Computed values

TbLi$_2$O$_2$ in I4/mmm
functional: PBEsol, harmonic, at constant volume
harmonic heat capacity at 298 K by PBEsol: 94.0 J/(mol K)

PrLi$_2$Br$_3$ in R3m
functional: PBEsol, quasi-harmonic to first order, at constant pressure
heat capacity at constant pressure at 300 K by PBEsol: 151.8 J/(mol K)

NaGeAsO$_5$ in C2/c
functional: r2SCAN, harmonic
ratio of the lowest phonon gap's upper edge to its lower (1 if there is no gap) by r2SCAN: 1.06
zero-point energy by r2SCAN: 76.3 meV per atom
vibrational entropy at 298 K by r2SCAN: 133.6 J/(mol K)

magnesium oxide (MgO) in Fm-3m, pressure: 4.5 GPa
functional: PBEsol
mean linear thermal expansion coefficient at 300 K: 9.464 10⁻⁶/K
mean Grüneisen parameter at 300 K: 1.502
heat capacity at constant pressure at 300 K: 37.00 J/(mol K)
entropy at 298.15 K: 26.40 J/(mol K)
lab value: MgO (Fm-3m) at ambient pressure: linear thermal expansion coefficient 13.5 10⁻⁶/K (average), Grüneisen parameter 1.5 (293 K), standard entropy 26.94 J/(mol K) (298.15 K); MgO (periclase, Fm-3m) at ambient pressure: heat capacity 8.94 cal/(mol K) (298 K)

Zr$_5$BP$_3$ in P6$_3$/mcm
functional: a learned potential, quasi-harmonic to first order, at constant pressure, on a structure that the potential relaxed and DFT didn't
heat capacity at constant pressure at 300 K by a learned potential: 198.0 J/(mol K)

half-Heusler LuPdSb in F-43m
functional: PET-OMAD-S (machine-learned potential)
lowest optical phonon at the zone centre (negative if imaginary): 138.0 cm⁻¹
mean linear thermal expansion coefficient at 300 K: 13.22 10⁻⁶/K
mean Grüneisen parameter at 300 K: 2.088
heat capacity at constant pressure at 300 K: 74.43 J/(mol K)
entropy at 298.15 K: 121.68 J/(mol K)

2H-CuScO$_2$
functional: PBEsol
lowest optical phonon at the zone centre (negative if imaginary): 51.88 cm⁻¹
mean linear thermal expansion coefficient at 300 K: 2.500 10⁻⁶/K
thermal expansion coefficient across the c axis at 300 K: 5.773 10⁻⁶/K
thermal expansion coefficient along the c axis at 300 K: -4.047 10⁻⁶/K
mean Grüneisen parameter at 300 K: 0.406
heat capacity at constant pressure at 300 K: 78.76 J/(mol K)

AuPt in P4/mmm
functional: PET-OMAD-S (machine-learned potential)
mean linear thermal expansion coefficient at 300 K: 11.25 10⁻⁶/K
mean Grüneisen parameter at 300 K: 2.894
heat capacity at constant pressure at 300 K: 50.04 J/(mol K)
entropy at 298.15 K: 85.52 J/(mol K)

YCdTlPb in Pmmm
functional: PBEsol, quasi-harmonic to first order, at constant pressure, with the electrons' part, if any
heat capacity at constant pressure at 300 K by PBEsol: 103.2 J/(mol K)

NaCuS in P63/mmc
functional: PBEsol, harmonic
ratio of the lowest phonon gap's upper edge to its lower (1 if there is no gap) by PBEsol: 1.16
zero-point energy by PBEsol: 32.3 meV per atom
vibrational entropy at 298 K by PBEsol: 99.9 J/(mol K)
harmonic heat capacity at 298 K by PBEsol: 69.9 J/(mol K)

GaCsSiO$_4$ in P6$_3$
functional: self-consistent phonons (a learned potential corrected by r2SCAN, on DFT's structure as the potential relaxed it when warm)
temperature from which it is stable by SCPH in a potential corrected to r2SCAN: 0.0 K
static frequency of the softest mode that doubles the cell at 300 K by SCPH in a potential corrected to r2SCAN: 34 cm⁻¹
static frequency of the lowest optical mode at Γ at 300 K by SCPH in a potential corrected to r2SCAN: 60 cm⁻¹
lowest static frequency in the superlattice at 300 K by SCPH in a potential corrected to r2SCAN: 34 cm⁻¹
vibrational entropy at 300 K by SCPH in a potential corrected to r2SCAN: 155.4 J/(mol K)
vibrational free energy at 300 K by SCPH in a potential corrected to r2SCAN: 39.7 meV per atom

Mo2OsB2 in Pnnm
functional: PBEsol, quasi-harmonic to first order, at constant pressure, with the electrons' part, if any
heat capacity at constant pressure at 300 K by PBEsol: 101.5 J/(mol K)

tetra-auricupride (CuAu)
functional: PET-OMAD-S (machine-learned potential)
lowest optical phonon at the zone centre (negative if imaginary): 145.4 cm⁻¹
mean linear thermal expansion coefficient at 300 K: 16.95 10⁻⁶/K
mean Grüneisen parameter at 300 K: 2.770
heat capacity at constant pressure at 300 K: 50.32 J/(mol K)
entropy at 298.15 K: 81.38 J/(mol K)
lab value: CuAu (phase not stated): standard entropy 19.1 cal/(mol K) (298.15 K); Cu0.5Au0.5 (alloy, Fm-3m): heat capacity 24.66 J/(mol K) (298.15 K, isothermal calorimetry); CuAu (ordered, face-centred tetragonal, P4/mmm): linear thermal expansion coefficient 13.3 10⁻⁶/K (293 K)

Sn$_5$Ba in P6/mmm
functional: r2SCAN, harmonic
ratio of the lowest phonon gap's upper edge to its lower (1 if there is no gap) by r2SCAN: 1
zero-point energy by r2SCAN: 14.2 meV per atom
vibrational entropy at 298 K by r2SCAN: 318.6 J/(mol K)

AsTe in Fm-3m
functional: r2SCAN+rVV10, harmonic
ratio of the lowest phonon gap's upper edge to its lower (1 if there is no gap) by r2SCAN: 1
zero-point energy by r2SCAN: 17.8 meV per atom
vibrational entropy at 298 K by r2SCAN: 91.6 J/(mol K)

WC-type vanadium nitride (VN)
functional: PBEsol
lowest optical phonon at the zone centre (negative if imaginary): 578.5 cm⁻¹
mean linear thermal expansion coefficient at 300 K: 4.451 10⁻⁶/K
thermal expansion coefficient across the c axis at 300 K: 4.887 10⁻⁶/K
thermal expansion coefficient along the c axis at 300 K: 3.581 10⁻⁶/K
mean Grüneisen parameter at 300 K: 1.486
heat capacity at constant pressure at 300 K: 32.74 J/(mol K)
lab value: VN (B1, Fm-3m): linear thermal expansion coefficient 9.2 10⁻⁶/K; VN (Fm-3m): linear thermal expansion coefficient 9.2 10⁻⁶/K (293 to 1373 K), heat capacity 38 J/(mol K) (298.16 K, low-temperature calorimetry); VN (fcc, Fm-3m): linear thermal expansion coefficient 8.1 10⁻⁶/K

TaHf$_3$B$_8$ in P6/mmm
functional: PBEsol
mean linear thermal expansion coefficient at 300 K: 5.040 10⁻⁶/K
mean Grüneisen parameter at 300 K: 1.495
heat capacity at constant pressure at 300 K: 194.8 J/(mol K)
entropy at 298.15 K: 171.1 J/(mol K)

CoLi$_3$F$_5$ in P3
functional: harmonic phonons (r2SCAN+U, with PBEsol+U's Born charges)
vibrational entropy at 298 K by r2SCAN+U: 178.2 J/(mol K)
lowest phonon among the waves that double the cell (negative if imaginary) by r2SCAN+U: 48 cm⁻¹
ratio of the lowest phonon gap's upper edge to its lower (1 if there is no gap) by r2SCAN+U: 1
highest phonon at Γ without the LO shift by r2SCAN+U: 616 cm⁻¹
most imaginary phonon (negative, or 0 if there is none) by r2SCAN+U: 0 cm⁻¹
lowest optical phonon at Γ (negative if imaginary) by r2SCAN+U: 97 cm⁻¹

Rh$_3$Ac$_4$P in Pm-3m
functional: PBEsol, harmonic, at constant volume
harmonic heat capacity at 298 K by PBEsol: 195.2 J/(mol K)

CsMg4P3 in P4/mmm, element: Cs
functional: PBEsol, harmonic, at constant volume
harmonic heat capacity at 298 K by PBEsol: 180.0 J/(mol K)

Be$_2$Au$_2$Th in I4/mmm, element: Au
functional: PBEsol, harmonic, at constant volume
harmonic heat capacity at 298 K by PBEsol: 112.5 J/(mol K)

ScYP$_2$O$_8$ in I-4m2
functional: PET-OMAD-S (machine-learned potential)
mean linear thermal expansion coefficient at 300 K: 5.672 10⁻⁶/K
thermal expansion coefficient across the c axis at 300 K: 4.999 10⁻⁶/K
thermal expansion coefficient along the c axis at 300 K: 7.018 10⁻⁶/K
mean Grüneisen parameter at 300 K: 0.975
heat capacity at constant pressure at 300 K: 201.2 J/(mol K)
entropy at 298.15 K: 182.8 J/(mol K)

rock-salt ScN in Fm-3m
functional: PBEsol
mean linear thermal expansion coefficient at 300 K: 7.607 10⁻⁶/K
mean Grüneisen parameter at 300 K: 1.743
heat capacity at constant pressure at 300 K: 38.00 J/(mol K)
entropy at 298.15 K: 29.62 J/(mol K)
lab value: linear thermal expansion coefficient 8.4 10⁻⁶/K (face-centred cubic, 293 to 1343 K), heat capacity 37.1 J/(mol K) (298.15 K), standard entropy 29.7 J/(mol K) (cubic, 298 K)

Ag$_2$H in P-3m1
functional: PBEsol
lowest optical phonon at the zone centre (negative if imaginary): 68.98 cm⁻¹
mean linear thermal expansion coefficient at 300 K: 27.66 10⁻⁶/K
thermal expansion coefficient across the c axis at 300 K: 23.58 10⁻⁶/K
thermal expansion coefficient along the c axis at 300 K: 35.81 10⁻⁶/K
mean Grüneisen parameter at 300 K: 3.394
heat capacity at constant pressure at 300 K: 70.14 J/(mol K)